DFT results

According to r2SCAN+U, CuNi9O10 in P-1, #2 has a linear pressure coefficient of Eg of -4.9 meV/GPa, a theoretical volume deformation potential of the band gap aV of 1.03 eV, a relative change in magnetic moment per unit volumetric strain, (dM/M)/(dV/V) of 0.15 and a bulk modulus (K) of 208 GPa. At the r2SCAN level, BaSr2(AsO4)2 in R-3m, #166 shows a linear pressure coefficient of Eg of 65.0 meV/GPa, a theoretical volume deformation potential of the band gap aV of -5.56 eV, a theoretical volume deformation potential of the minimum direct band gap of -4.47 eV and a bulk modulus (K) of 85.5 GPa. According to r2SCAN+U, Y5Mo2O12 in C2/m, #12 has a linear pressure coefficient of Eg of -3.2 meV/GPa, a theoretical volume deformation potential of the band gap aV of 0.54 eV, a theoretical volume deformation potential of the minimum direct band gap of 0.31 eV, a relative change in magnetic moment per unit volumetric strain, (dM/M)/(dV/V) of 0.17 and a bulk modulus (K) of 171 GPa. According to r2SCAN, Na2Pd(NO2)4 in Pna21, #33 has a linear pressure coefficient of Eg of -68.4 meV/GPa, a theoretical volume deformation potential of the band gap aV of 1.75 eV, a theoretical volume deformation potential of the minimum direct band gap of 2.46 eV and a bulk modulus (K) of 25.5 GPa. At the r2SCAN level, BeGeAsP in I212121, #24 shows a linear pressure coefficient of Eg of -19.9 meV/GPa, a theoretical volume deformation potential of the band gap aV of 1.67 eV, a theoretical volume deformation potential of the minimum direct band gap of 2.00 eV and a bulk modulus (K) of 83.8 GPa. At the r2SCAN level, Bi2MgTiO6 in R3, #146 shows a linear pressure coefficient of Eg of -25.1 meV/GPa, a theoretical volume deformation potential of the band gap aV of 2.38 eV, a theoretical volume deformation potential of the minimum direct band gap of 3.64 eV and a bulk modulus (K) of 94.5 GPa. According to r2SCAN+rVV10, Pb3Bi2Te2Se4 in R-3m has a linear pressure coefficient of Eg of -123 meV/GPa, a theoretical volume deformation potential of the band gap aV of 4.49 eV, a theoretical volume deformation potential of the minimum direct band gap of 4.49 eV and a bulk modulus (K) of 36.6 GPa. According to r2SCAN+rVV10, Sr2SiSe2S2 in P21/m, #11 has a linear pressure coefficient of Eg of -68.4 meV/GPa, a theoretical volume deformation potential of the band gap aV of 2.76 eV and a bulk modulus (K) of 40.4 GPa. At the r2SCAN+U level, BaMnGaF7 in C2/c shows a linear pressure coefficient of Eg of -2.1 meV/GPa, a theoretical volume deformation potential of the band gap aV of 0.15 eV, a theoretical volume deformation potential of the minimum direct band gap of 0.21 eV, a relative change in magnetic moment per unit volumetric strain, (dM/M)/(dV/V) of 0.02 and a bulk modulus (K) of 70.7 GPa. At the r2SCAN+U level, Li-aegirine (LiFeSi2O6) in C2/c, #15 shows a linear pressure coefficient of Eg of -3.7 meV/GPa, a theoretical volume deformation potential of the band gap aV of 0.43 eV, a theoretical volume deformation potential of the minimum direct band gap of -0.35 eV, a relative change in magnetic moment per unit volumetric strain, (dM/M)/(dV/V) of 0.03 and a bulk modulus (K) of 116 GPa. At the r2SCAN+rVV10 level, NiPSe3 in R-3, #148 shows a linear pressure coefficient of Eg of -53.0 meV/GPa, a theoretical volume deformation potential of the band gap aV of 1.42 eV, a theoretical volume deformation potential of the minimum direct band gap of 1.56 eV, a relative change in magnetic moment per unit volumetric strain, (dM/M)/(dV/V) of 0.15 and a bulk modulus (K) of 26.7 GPa. At the r2SCAN+rVV10 level, In2AlF5 in I4mm, #107 shows a linear pressure coefficient of Eg of -258 meV/GPa, a theoretical volume deformation potential of the band gap aV of 4.17 eV, a theoretical volume deformation potential of the minimum direct band gap of 3.84 eV and a bulk modulus (K) of 16.2 GPa. According to r2SCAN+rVV10, Ag2MgSnTe4 in I-42m, #121 has a linear pressure coefficient of Eg of 37.2 meV/GPa, a theoretical volume deformation potential of the band gap aV of -1.60 eV, a theoretical volume deformation potential of the minimum direct band gap of -1.60 eV and a bulk modulus (K) of 42.9 GPa. According to r2SCAN, Cs3TcH8 in I-42m, #121 has a linear pressure coefficient of Eg of 43.2 meV/GPa, a theoretical volume deformation potential of the band gap aV of -0.94 eV, a theoretical volume deformation potential of the minimum direct band gap of -0.94 eV and a bulk modulus (K) of 21.6 GPa. According to r2SCAN+rVV10, C4H6ON2S2 in P-1, #2 has a linear pressure coefficient of Eg of -59.7 meV/GPa, a theoretical volume deformation potential of the band gap aV of 0.63 eV, a theoretical volume deformation potential of the minimum direct band gap of 0.63 eV and a bulk modulus (K) of 10.6 GPa. According to r2SCAN, La2GeWO8 in I-4 has a linear pressure coefficient of Eg of 17.5 meV/GPa, a theoretical volume deformation potential of the band gap aV of -2.29 eV, a theoretical volume deformation potential of the minimum direct band gap of -3.46 eV and a bulk modulus (K) of 131 GPa. At the r2SCAN+rVV10 level, α-SnSe in Pnma shows a linear pressure coefficient of Eg of -98.4 meV/GPa, a theoretical volume deformation potential of the band gap aV of 2.83 eV, a theoretical volume deformation potential of the minimum direct band gap of 4.38 eV and a bulk modulus (K) of 28.8 GPa. In the lab, SnSe (Pnma) shows a bulk modulus of 31.1 GPa (alpha-SnSe, GeS type, orthorhombic Pnma, synchrotron powder XRD in DAC). According to r2SCAN, K2Li2HfSe4 in C2/m, #12 has a linear pressure coefficient of Eg of -45.5 meV/GPa, a theoretical volume deformation potential of the band gap aV of 1.55 eV, a theoretical volume deformation potential of the minimum direct band gap of 1.55 eV and a bulk modulus (K) of 34.2 GPa. According to r2SCAN, Au3O2(CO3)2 in P21/c has a linear pressure coefficient of Eg of 12.8 meV/GPa, a theoretical volume deformation potential of the band gap aV of -0.60 eV, a theoretical volume deformation potential of the minimum direct band gap of -0.87 eV, a relative change in magnetic moment per unit volumetric strain, (dM/M)/(dV/V) of -1.15 and a bulk modulus (K) of 46.6 GPa. According to r2SCAN, AgMoSbO6 in P-31c, #163 has a linear pressure coefficient of Eg of -58.0 meV/GPa, a theoretical volume deformation potential of the band gap aV of 3.44 eV, a theoretical volume deformation potential of the minimum direct band gap of 2.75 eV and a bulk modulus (K) of 59.3 GPa. According to r2SCAN+rVV10, AgMnP2S6 in C2, #5 has a linear pressure coefficient of Eg of -26.4 meV/GPa, a theoretical volume deformation potential of the band gap aV of 0.67 eV, a theoretical volume deformation potential of the minimum direct band gap of 0.04 eV, a relative change in magnetic moment per unit volumetric strain, (dM/M)/(dV/V) of 0.27 and a bulk modulus (K) of 25.4 GPa. At the r2SCAN level, Mg3Al14O24 in Cm, #8 shows a linear pressure coefficient of Eg of 42.4 meV/GPa, a theoretical volume deformation potential of the band gap aV of -8.52 eV, a theoretical volume deformation potential of the minimum direct band gap of -8.47 eV and a bulk modulus (K) of 201 GPa. At the r2SCAN level, tetragonal Sr2MgMoO6 shows a linear pressure coefficient of Eg of 10.2 meV/GPa, a theoretical volume deformation potential of the band gap aV of -1.46 eV, a theoretical volume deformation potential of the minimum direct band gap of -1.44 eV and a bulk modulus (K) of 143 GPa. According to r2SCAN, Ba3BP3O12 in Ibca, #73 has a linear pressure coefficient of Eg of 63.1 meV/GPa, a theoretical volume deformation potential of the band gap aV of -4.14 eV, a theoretical volume deformation potential of the minimum direct band gap of -4.11 eV and a bulk modulus (K) of 65.6 GPa.